First-principles data

| formula | space group | case | functional | remark | result | lab value |
|---|---|---|---|---|---|---|
| FeVO4 | I41md | - | a learned potential, harmonic, on a structure that the potential relaxed and DFT didn't | - | lowest optical phonon at Γ (negative if imaginary) by a learned potential -277 cm⁻¹; highest phonon at Γ without the LO shift by a learned potential 808 cm⁻¹; lowest phonon among the waves that double the cell (negative if imaginary) by a learned potential -250 cm⁻¹; most imaginary phonon (negative, or 0 if there is none) by a learned potential -277 cm⁻¹; top of the phonon spectrum by a learned potential 831 cm⁻¹ | - |
| rhombohedral NaSn2(AsO4)3 | R-3 | element: Sn | r²SCAN+rVV10, harmonic | - | root-mean-square displacement of Sn along one axis at 298 K by r2SCAN with dispersion forces 0.076 Å | - |
| MgB2O4 | C2/c | - | DFT-HSE06 | - | calculated least direct gap 7.43 eV | - |
| trigonal ZrSiC2 | P3m1 | -1.5% biaxial strain parallel to (0001) | DFT-r2SCAN | - | strain normal to the (0001) plane 1.428 % | - |
| rhombohedral zinc aluminum sulfide | R3m | two-dimensional crystal, 2L | PBE+D3(BJ) | - | cleavage energy 0.87 J/m² | - |
| cubic vanadium dibromide | Fd-3m | - | r²SCAN+U+rVV10 | - | density 4.57 g/cm³; energy above competing phases -219 meV/atom | VBr2 (hexagonal, P-3m1): density = 4.58 g/cm³ |
| triclinic LuCuMo2O8 | P-1 | - | DFT-r2SCAN | - | formation energy -2.30 eV per atom | - |
| rhombohedral Cs2RbKBr4 | R-3m | - | DFT-r2SCAN | - | calculated least direct gap 4.88 eV | - |
| TiAl3-type TaGa3 | - | - | PET-OMAD-S (machine-learned potential) | without LO-TO splitting | highest zone-center phonon 218 cm⁻¹ | - |
| rocksalt zirconium(IV) carbide | Fm-3m | - | DFT-PBEsol | - | density 6.737 g/cm³; mean distance to the nearest neighbour 2.334 Å; lattice constant a 4.669 Å; mean distance from the Zr site to its 6 nearest neighbours 2.334 Å | density = 6.73 g/cm³ (cubic, 293 K), a = 4.689 Å (NaCl type) |
| NaCl-type strontium monosulfide | - | at p = 6 GPa | HSE06@PBE | - | calculated smallest direct gap 3.759 eV | SrS (NaCl type, Fm-3m) at ambient pressure: smallest direct gap = 4.83 eV (single crystal, 2 K, direct gap at X point) |
| LiDyTe2 | P2/m | - | the free ion's multiplets | - | free f ion's effective moment at 300 K 10.6 μB | - |
| hexagonal Ru2IrNi | P-6m2 | - | DFT-PBEsol | - | elastic Debye temperature 453.8 K | - |
| MgAl2Sb2Se4 | P-3m1 | - | DFT-HSE06 | - | calculated band gap 0.95 eV | - |
| tetragonal Li2Th3As2O4 | I4/mmm | temperature: 300 | DFT-r2SCAN | - | lattice thermal conductivity in its best direction at 300 K by the Boltzmann equation in r2SCAN 10.46 W/(m K); mean lattice thermal conductivity with one isotope of each element at 300 K by the Boltzmann equation in r2SCAN 8.39 W/(m K); share of the heat-carrying phonons' scattering that is by four-phonon collisions at 300 K by the Boltzmann equation in r2SCAN 6 %; free path beyond which half of the heat is carried at 300 K by the Boltzmann equation in r2SCAN 23.3 nm | - |
| orthorhombic potassium vanadium trioxide | Cmcm | - | DFT-HSE06 | - | calculated least direct gap 4.68 eV | KVO3 (Pbcm): band gap = 3.1 eV (powder, 295 K, diffuse reflectance) |
| TbMn2Si2 | I4/mmm | - | DFT-PBE | 4f moments left out | magnetic moment 0.00 μB per atom | saturation moment per atom = 1.12 μB (ThCr2Si2 type, powder, 4.2 K, at 20 kOe, Faraday method) |
| FePtF6 | P-1 | - | DFT-r2SCAN | - | calculated band gap 0.37 eV | - |
| Li3CuMg2Se4 | I-42m | - | DFT-HSE06 | - | volume 20.7 Å³ per atom | - |
| Pb4Ta5Te2Se8 | R3m | - | r²SCAN+rVV10 | - | formation energy -0.69 eV per atom | - |
| epsilon-dititanium nitride | - | +3.6% biaxial strain parallel to (001) | DFT-PBEsol | - | resistivity from phonons at 300 K (in the basal plane) 47.80 μΩ cm; resistivity from phonons at 300 K (along c) 16.36 μΩ cm; electron-phonon coupling constant λ 0.372; electrons' mean free path at 300 K 4.921 nm | - |
| c-boron nitride | - | at p = 16 GPa | PET-MAD-S 1.6 (machine-learned potential) | - | mean lattice thermal conductivity at 300 K 1042 W/(m K); mean lattice thermal conductivity at 300 K with a single isotope of each element 2008 W/(m K) | BN (cubic, F-43m) at ambient pressure: thermal conductivity = 6 W/(cm K) (300 K) |
| WMo2VS8 | Pmm2 | -2.25% biaxial strain in the (100) plane, other dimensions held | DFT-PBE | - | density of states within about 0.4 eV of the Fermi level 0.243 states/eV per atom | - |
| rhombohedral IrAl3 | R-3m | -0.8% uniaxial deformation along [1-100] | DFT (LDA) | doubtful | mean Fermi velocity 6.375 10⁵ m/s | - |